formula, source, volume of the unit cell [Å³]
"Ti3SiC2 (P63/mmc, 12 atoms per cell, diffraction)", experimental, 144
"Ca (hcp, P63/mmc, 2 atoms per cell, 773 K)", experimental, 89
"CoAsS (cobaltite, P213, Z = 4)", experimental, 177
"Ba3CoIr2O9 (P63/mmc, Z = 2, 295 K, synchrotron powder XRD)", experimental, 411
"EuO (rock salt, Fm-3m, Z = 4, undoped, insulating)", experimental, 136
"ScNiBi (half-Heusler (MgAgAs type), F-43m, Z = 4, single crystal, X-ray diffraction)", experimental, 237
"BaMoO3 (perovskite type, Pm-3m, Z = 1)", experimental, 66
"H2C4S5 (Pnma, 44 atoms per cell, 293 K, diffraction)", experimental, 736
"BaBiO3 (C2/m, Z = 4, diffraction)", experimental, 327
"Li (fcc, Fm-3m, 4 atoms per cell, 78 K, cold worked)", experimental, 85
"Sn (β (tetragonal), I41/amd, 4 atoms per cell)", experimental, 108
"BaDy2NiO5 (Immm, 18 atoms per cell, diffraction)", experimental, 247
"TiCo2 (TiCo2(c), cubic, Fd-3m, Z = 8)", experimental, 300
"BHO2 (Pnma, 48 atoms per cell, diffraction)", experimental, 477
"LaOs2 (Fd-3m, Z = 8, diffraction)", experimental, 463
"Cu2S (high chalcocite, P63/mmc, Z = 2, high-temperature form, above 103 C)", experimental, 91
"Li2SnS3 (C2/c, 48 atoms per cell, 296 K, diffraction)", experimental, 867
"GaP (zinc blende, F-43m, Z = 4)", experimental, 162
"Y2Ni7 (rhombohedral 3R, Gd2Co7-type, R-3m, hexagonal axes, Z = 6, powder XRD)", experimental, 768
"Mn2Ga2S5 (trigonal, P-3m1, Z = 1, single crystal)", experimental, 183
"RhAs3 (skutterudite, Im-3, Z = 8, 298 K)", experimental, 602
"ScPt (Pm-3m, Z = 1)", experimental, 35
"NaAl11O17 (P63/mmc, 58 atoms per cell, diffraction)", experimental, 606
"Cr4FeCuS8 (F-43m, Z = 4, diffraction)", experimental, 972
"Fe2CrGa (L2_1, Fm-3m, 16 atoms per cell)", experimental, 198
"Ta2B (C16 (CuAl2 type), I4/mcm, 12 atoms per cell)", experimental, 163
"Ca4TiN4 (P-1, Z = 2, diffraction)", experimental, 284
"LiAlO2 (Pna21, Z = 4)", experimental, 163
"C4H6O (P21/c, 44 atoms per cell, 223 K, diffraction)", experimental, 353
"MgSiO3 (Pbca, 80 atoms per cell, diffraction)", experimental, 835
"CaAgP (P-62m, 9 atoms per cell, diffraction)", experimental, 179
"Er (hcp, P63/mmc, 2 atoms per cell, 298 K)", experimental, 61